The ionization energy of antimony (Sb) is 831 kJ/mol. The ionization energy of tellurium (Te) is 869 kJ/mol. The ionization energy of iodine (I) is 1008 kJ/mol. Tables give the ionization energy of xenon (Xe) as 1170 kJ/mol.